Within PET-OMAD-S (machine-learned potential), TaTi₅C₃ in P31m is found to have an enthalpy of formation of -0.71 eV/atom. Within r2SCAN+rVV10 with HSE06 band edges, P4/mmm NbIr(100) on P63/mmc MoTe2(0001) (remark: this method failed a lab check: a barrier's change between two metals on one substrate) is found to have an n-type barrier height of 0.333 eV and a p-type barrier height of 0.876 eV. Within r²SCAN, Ca2Au3ZnAl4 in P-4m2 is found to have an unscreened free-electron (Drude) plasma energy of 5.66 eV, a minimum principal-axis bare plasma energy ħω_p,min of 4.53 eV, a lowest volume plasmon energy Ep of 11.94 eV, a localized surface plasmon resonance quality factor −ε1/ε2 at 633 nm of 0.87, a solar absorptance at zero transmittance of 30 % and a visible light transmission (VLT) through a 10 nm film of 33 %. Within r²SCAN, Zn2Ga8Al in C2/m is found to have a Zn-3d N(EF) per eV per Zn atom of 0.013, a Ga-4s N(EF) per eV per Ga atom of 0.082, a Ga-4p N(EF) per eV per Ga atom of 0.28 and an Al-3p N(EF) per eV per Al atom of 0.18. Rb₂NaMnO₄ in P2₁/m was studied in r2SCAN+U, where its √⟨u_a²⟩ of Rb at 298 K equals 0.160 angstrom, its √⟨u_b²⟩ of Rb at 298 K equals 0.147 angstrom, its root-mean-square displacement of rubidium along the c axis at 298 K equals 0.124 angstrom, its √⟨u_a²⟩ of Na at 298 K equals 0.120 angstrom, its √⟨u_b²⟩ of Na at 298 K equals 0.124 angstrom and its root-mean-square displacement of sodium along the c axis at 298 K equals 0.119 angstrom. Within r²SCAN, the (101) surface plane of PtSi₂ in Pnnm is found to have a surface energy of 0.91 J/m². Within r²SCAN, VCu₄Au₅ in P4/mmm is found to have a D(EF) of 0.37 per eV per atom. Within HSE06, SrSn₃I₈ in R3̄m is found to have a calculated Eg^dir of 2.74 eV, a calculated electronic band gap Eg with SOC included of 2.52 eV and a calculated min. direct gap (incl. SOC) of 2.58 eV. Within r²SCAN, SiC in P3m1 (at 300 K) is found to have a lattice thermal conductivity κL in the a direction of 430 W/m-K, a b-direction phonon thermal conductivity kph of 430 W/m-K and a c-axis phonon thermal conductivity kph of 350 W/m-K. In experiments on SiC (6H, P63mc), the thermal conductivity is 4.9 W/(cm K) (in the basal plane, 298 K) and the thermal conductivity is 273 W/(m K) (single crystal, along c, 300 K, semi-insulating). Sr6PtAg2N in P21/c was studied in r²SCAN, where its average Bader charge of Sr equals 1.26 e, its average Bader charge of Pt equals -2.00 e, its average Bader charge of Ag equals -1.76 e and its average Bader charge of N equals -2.06 e. Within r²SCAN, CuPd₂Te₄ in C2/m is found to have a Cu-3d N(EF) per eV per Cu atom of 0.17, a Pd-4d N(EF) per eV per Pd atom of 0.43, a Te-5s N(EF) per eV per Te atom of 0.036 and a Te-5p N(EF) per eV per Te atom of 0.64. Within r²SCAN, SrGe₂ in R3̄m is found to have an enthalpy of formation of -0.56 eV/atom. Within r²SCAN, CoRh₆Pt in P4/mmm is found to have a largest on-site spin moment (sphere-integrated) of 2.28 μB. EuZnGe in P6₃/mmc was studied in PBEsol, where its net magnetic moment μ equals 2.33 Bohr magnetons per atom. In the lab, it shows a saturation moment per atom of 2.333 μB (hexagonal ZrBeSi-type, single crystal, in a saturating field, 1.8 K, SQUID magnetometry). Ni₅Rh₂Zn in Fmmm was studied in r²SCAN, where its Rh magnetic moment equals 0.78 μB and its Zn magnetic moment equals -0.04 μB. Within r2SCAN with HSE06 band edges, Sn at the In position (Sn_In) in Cu₂InAlSe₄ in I4̄2m (in the growth that favours it most) is found to have a midgap formation energy of 0.44 eV.